DFT results

crystal, space group, case, functional, remark, volume [Å³/atom], experiment
La2MgAl, "Fm-3m, cubic", -, r2SCAN meta-GGA, -, 29.2, -
Ti5VCrBi, "Amm2, orthorhombic", -, r2SCAN meta-GGA, -, 17.5, -
PtGa2, "Pnma, orthorhombic", -, r2SCAN meta-GGA, -, 16.0, PtGa2 (Fm-3m): volume = 17.21 Å³/atom (diffraction)
Ag2Ge4O9, Pca21, -, SevenNet-0 (machine-learned potential), -, 12.9, -
Ti2Ta2Nb3, C2/m, -, r2SCAN meta-GGA, -, 17.8, -
potassium zinc chloride, "I4/mmm, tetragonal", -, PET-OMat-S (machine-learned potential), -, 27.9, K2ZnCl4 (Pna21): volume = 28.60 Å³/atom (diffraction)
Mg2Zn3S3Se2, "Cm, monoclinic", -, GGA-PBEsol, -, 21.7, -
Mg4Sc5Ni, "P4/mmm, tetragonal", +1% uniaxial strain parallel to [001], GGA-PBEsol, -, 21.4, -
Al3NPAs, P3m1, at 8 GPa, vdW-DF3-opt2, -, 16.5, -
Ca2HfZrSbP3, "Pm, monoclinic", at 2 gigapascals, GGA-PBEsol, -, 21.4, -
Na3CrZr2S6, "C2/m, monoclinic", -, r2SCAN meta-GGA, -, 19.7, -
BaZn, "Pm-3m, cubic", -, PBEsol+SOC, -, 32.0, -
Hg3STe2, "Cc, monoclinic", -, r2SCAN meta-GGA, -, 32.0, -
Cr2Ti6O15, "P-1, triclinic", -, r2SCAN+U, -, 10.4, -
Ta6W5Bi2, "I4/mmm, tetragonal", -, r2SCAN meta-GGA, -, 19.1, -
K2TaBr6, "Fm-3m, cubic", -, r2SCAN meta-GGA, -, 31.9, -
DyZnIn, P63/mmc, -, r2SCAN meta-GGA, -, 22.4, -
FeAl2, "Fddd, orthorhombic", -, GGA-PBEsol, -, 12.6, -
Ra2SrPuO6, "P2_1/c, monoclinic", -, r2SCAN+U, -, 17.8, -
K2Mn2(SO4)3, P213, -, r2SCAN+U, -, 13.7, volume = 13.59 Å³/atom (diffraction)
RbK2CaI5, "Immm, orthorhombic", -, r2SCAN+rVV10, -, 46.5, -
SbP3, "R3, rhombohedral", -, r2SCAN meta-GGA, -, 23.2, -
MnVCo6Ga4, "C2/m, monoclinic", -, r2SCAN meta-GGA, doubtful, 11.7, -
AuBr2Cl, "P2_1/c, monoclinic", -, r2SCAN+rVV10, -, 29.1, -
Ba4Sn2Bi5, I4/mmm, -, r2SCAN+rVV10, -, 41.0, -
LaInTeO6, P-31c, -, r2SCAN meta-GGA, -, 14.4, -
YZr4Rh5, "P4/mmm, tetragonal", -, r2SCAN meta-GGA, -, 18.2, -
Y6CoBiSb, "P-6, hexagonal", (10-10) in-plane biaxial strain of +2%, r2SCAN meta-GGA, -, 28.0, -
Lu2RhIr, "Fm-3m, cubic", -, r2SCAN meta-GGA, -, 18.5, -
LiScSTe, P3m1, -, MS2, -, 23.8, -
Li6MgTe4, Fd-3m, -, r2SCAN+rVV10, -, 25.1, -
TlCrPa2O8, Cmmm, -, r2SCAN meta-GGA, -, 13.7, -